SbO2 (Pna21) by B3LYP → theoretical Eg 3.54 eV; vs observed: band gap 3.26 eV (powder, UV-vis absorption at room temperature)
InPd6Pa (P4/mmm, #123) by r²SCAN → average partial charge on protactinium by Bader partitioning 1.74 e, average partial charge on palladium by Bader partitioning -0.42 e, average partial charge on indium by Bader partitioning 0.75 e
BiSbS3 (Pmn2_1, #31) by r2SCAN+D3(BJ) → minimum optical phonon frequency ω_min at the Γ point (imaginary modes negative) 18.59 cm⁻¹
18H-SiC by r²SCAN → frequency of the most intense IR-active phonon 801 cm⁻¹, absolute infrared intensity of the most intense band 1497 km/mol, ΣI_IR 2591 km/mol, maximum polar-mode LO frequency ωLO 978 cm⁻¹; vs observed: SiC (phase not stated): zone-centre LO phonon 969.66 cm⁻¹
TiSc3Ag3S8 (R-3m, #166) by r²SCAN → energy above the ground-state hull 42 meV per atom, cohesive energy (E_coh) 4.67 eV atom⁻¹, ρ_calc 4.17 g/cc
Nb3SI3Br3Cl (P3m1, #156) by r2SCAN+rVV10 → theoretical minimum vertical gap between the valence and conduction bands 0.93 eV, theoretical E_gap with SO coupling 0.82 eV
GaAu3Pd4 (I4/mmm, #139) by r²SCAN → C_abs/V of a small sphere in water (400–700 nm) 20 μm²/μm³, C_abs/V of a small sphere in water (700–1350 nm) 4.2 μm²/μm³
half-Heusler IrZrAs by r²SCAN → energy offset between the first and second valence bands 0.00 eV
Al2Ti (I4_1/amd, #141), at a pressure of 5 GPa by r²SCAN → relative volume variation -3.850 %
Sn5O6 (P2_1/c, #14), T = 300 K by r2SCAN+rVV10 → median phonon mean free path for heat conduction 44 nm, median group velocity vg of the heat carriers 1.9 km/s, median lifetime of heat-carrying phonons 20 ps
hübnerite (WMnO4) by r2SCAN+U → rms displacement of Mn along the a axis at 298 K 0.078 Å, root-mean-square displacement of manganese atoms along b at 298 K 0.088 Å, rms thermal displacement of Mn atoms parallel to c at 298 K 0.081 Å, rms displacement of W along the a axis at 298 K 0.069 Å, root-mean-square displacement of tungsten atoms along b at 298 K 0.065 Å, rms thermal displacement of W atoms parallel to c at 298 K 0.062 Å
GaInS3 (Cmc2_1, #36), freestanding sheet, 2 layers thick by MACE-MPA-0+D3(BJ) (machine-learned potential) → cleaving energy 0.35 J m-2
VCoO3 (P-1, #2) by r2SCAN+U → energy above the ground-state hull 15 meV per atom, ρ_calc 5.21 g/cc
alpha-Al2O3 (R-3c, #167), C_Al by HSE06 (remark: the host may rearrange around C_Al(-3)) → charge-state transition level (1-/3-) referenced to the VBM 6.09 eV, charge-state transition level (1-/3-) under the CBM 2.02 eV
Ti3Ni2Zn3 (P4/mmm) by r²SCAN → largest site-resolved magnetic moment 0.71 Bohr magnetons, net magnetization 0.00 T, absolute DOS spin polarization at EF 0.00 %, ferromagnetic stabilization energy relative to the lowest competing magnetic order -8 meV per magnetic atom
a-Si0.77Al0.12P0.11O1.995 by r2SCAN+rVV10 (remark: a learned potential made the glass) → volumetric mass density 2.255 g/cc, Young's modulus 68.676 GPa, average coordination number of the cations 4.005, mean bond length 1.624 Å, energy of formation ΔEf -2.908 eV atom⁻¹
V2TiB (Cmcm, #63) by r²SCAN → bulk modulus B0 194 GPa
WNb3Te7Se (R3m, #160) by optB86b-vdW → net spin moment 0.00 μ_B/atom
Ni2SrBaS6 (P-3m1, #164), (2+2) SL by HSE06 (remark: doubtful) → theoretical Eg 0.54 eV
Rb2LiMnH6 (P-3m1) by PBEsol → VRH shear modulus G 10.37 GPa, Hill Young's modulus EH 25.87 GPa, elastic stiffness constant C11 36.70 GPa, elastic stiffness constant C12 12.40 GPa, elastic stiffness constant C13 -1.25 GPa, elastic stiffness constant C33 61.23 GPa
A-site-ordered perovskite Cr4Mn3LaO12 by r2SCAN+U shifted to the HSE06 gap → energy at which direct absorption first reaches 10 per micrometre 3.57 eV, coefficient of direct absorption for 589 nm light 0.00 per μm, ideal PCE at 0.5 μm absorber thickness (direct transitions only) 2.2 %
AlGa2As3(010) slab (Cc, #9), film 6.9 angstroms in thickness by LDA → valence band maximum below the vacuum level 5.35 eV
HgP (R-3m, #166) by r2SCAN+rVV10 → CBM effective mass 0.12 m0
NbCaBa2O6 (C2/m, #12) by vdW-DF (remark: doubtful: it includes the strain energy of another functional's geometry) → E_f -3.14 eV atom⁻¹
LaNiAsN (P4/nmm) by r²SCAN → theoretical Eg 0.00 eV
HgCd5S2Te4 (P3m1) by PET-MAD-S 1.6 (machine-learned potential) → bulk modulus B0 43 GPa
Mg2TaN3 (Cmc21) by r²SCAN → ρ_calc 5.70 g/cc, energy above the convex hull of competing phases 53 meV per atom, cohesive energy (E_coh) 5.56 eV atom⁻¹
Pd2LaGeP (I4mm, #107) by r²SCAN → shear modulus of elasticity 54.0 GPa, Young's modulus 141 GPa, Poisson's ratio ν 0.31, ρ_calc 8.16 g/cc, bulk modulus 122 GPa, universal elastic anisotropy index 0.23
Sc4GeCSb (Cmcm, #63) by r²SCAN → C_abs/V of a small sphere in water (400–700 nm) 13 μm²/μm³, C_abs/V of a small sphere in water (700–1350 nm) 6.2 μm²/μm³
MnCd3I8 (R-3m, #166) by r2SCAN+U+rVV10 → energy above the ground-state hull 3 meV per atom, ρ_calc 5.48 g/cc, formation energy per atom including spin-orbit coupling -0.727 eV atom⁻¹
half-Heusler BiNiMg (F-43m, #216) by r²SCAN → optical dielectric constant (real part, 633 nm) 0.26, ε2 at 633 nm 4.2
Mg5Pt6In (Immm) by r²SCAN → energy width ΔE of the hyperbolic window 0.00 eV, average imaginary part of the interband relative permittivity (800–2500 nm) 20